DFT results

formula  space group  system  theory  driving force to decompose in water at pH 7 and 1.23 V [eV per atom]  share of its atoms other than O and H that dissolve or leave as gas at pH 7 and 1.23 V [%]  volume of the solids with oxygen that it turns into at pH 7 and 1.23 V, over its own
Bf-TiB  -  pH: 7  a Pourbaix diagram (r2SCAN, with tabulated energies of ions and oxides)  7.08  50  1.5
NdMnReO6  P21  pH: 7  a Pourbaix diagram (r2SCAN+U, with tabulated energies of ions and oxides)  0.18  50  0.4
half-Heusler PdMgSb  -  pH: 7  a Pourbaix diagram (r2SCAN, with tabulated energies of ions and oxides)  3.46  17  1.2
MoTaBa2O6  Fm-3m  pH: 7  a Pourbaix diagram (r2SCAN, with tabulated energies of ions and oxides)  0.48  73  0.4
YP2O6F  I212121  pH: 7  a Pourbaix diagram (r2SCAN, with tabulated energies of ions and oxides)  0.22  50  0.5
AlNi2Si3  R3m  pH: 7  a Pourbaix diagram (r2SCAN, with tabulated energies of ions and oxides)  6.23  67  1.0
CuFeCl6  P2/m  pH: 7  a Pourbaix diagram (r2SCAN+U, with tabulated energies of ions and oxides)  0.70  75  0.2
Cr2Li3O5  P1  pH: 7  a Pourbaix diagram (r2SCAN+U, with tabulated energies of ions and oxides)  0.37  100  0.0
IrScFeO6  P3  pH: 7  a Pourbaix diagram (r2SCAN+U, with tabulated energies of ions and oxides)  0.09  0.0  0.9
Au4Sr5  P21/c  pH: 7  a Pourbaix diagram (r2SCAN, with tabulated energies of ions and oxides)  3.60  56  0.0
Mg2In  Pnma  pH: 7  a Pourbaix diagram (r2SCAN, with tabulated energies of ions and oxides)  5.81  67  0.9
Pd2MgLi3Si2  R3m  pH: 7  a Pourbaix diagram (r2SCAN, with tabulated energies of ions and oxides)  4.37  75  0.5
CeYb4O5  R-3m  pH: 7  a Pourbaix diagram (r2SCAN+U, with tabulated energies of ions and oxides)  1.58  80  0.3
ZrY2CaO6  R3  pH: 7  a Pourbaix diagram (r2SCAN, with tabulated energies of ions and oxides)  0.25  75  0.3
α-FeF3  -  pH: 7  a Pourbaix diagram (r2SCAN+U, with tabulated energies of ions and oxides)  0.38  75  0.5
Bi2Sc3NaTe2  R-3m  pH: 7  a Pourbaix diagram (r2SCAN+rVV10, with tabulated energies of ions and oxides)  4.67  12  1.2